Computed values

* K2Cu2PdSe4 (C2/m): DFT-r2SCAN volume per atom 22.6 Å³/atom
* La2Sn2O7 (C2/m, no. 12): r2SCAN+rVV10 formation energy per atom -2.63 eV/atom [measured: La2Sn2O7 (Fd-3m): formation enthalpy -3091 kJ/mol (drop solution calorimetry with the oxides' enthalpies)]
* YAgSe2 (P2_12_12_1, no. 19), (011) facet, Ag-terminated, with Se beneath, from the bulk band edges: DFT-HSE06 surface EA 3.71 eV
* K2TcO4 (C2/m, no. 12): DFT-r2SCAN main component V_zz of the EFG tensor at Tc -8.26 ×10²¹ V/m², quadrupole asymmetry parameter for technetium 0.30, magnitude of C_Q(Tc) 25.8 MHz, frequency of the uppermost Tc NQR line 4.26 MHz
* Sn3O4 (Pbam, no. 55): HSE06 + spin-orbit coupling intrinsic conductivity normalised by the relaxation time τ at 900 K 0.00027 ×10¹⁸ per Ω m s
* Mg4NiGa3 (Pmm2): DFT-r2SCAN (remark: metallic, and in good metals electrons carry most of the heat) ratio of bulk to shear moduli (K/G) 1.84, v_l 4.96 km s⁻¹, S-wave velocity V_S 2.78 km s⁻¹, average acoustic velocity 3.10 km s⁻¹, Debye temperature θ_D 354 K, glass limit of κ_lat 0.86 W/(m K)
* C54 TiSi2: BLYP density of electronic states g(E) within roughly 0.2 eV on either side of the Fermi level 0.394 states/eV per atom
* ordered ZnS0.6Se0.4 (Imm2, no. 44): N12 calculated smallest valence-to-conduction band gap at the same k-point 1.937 eV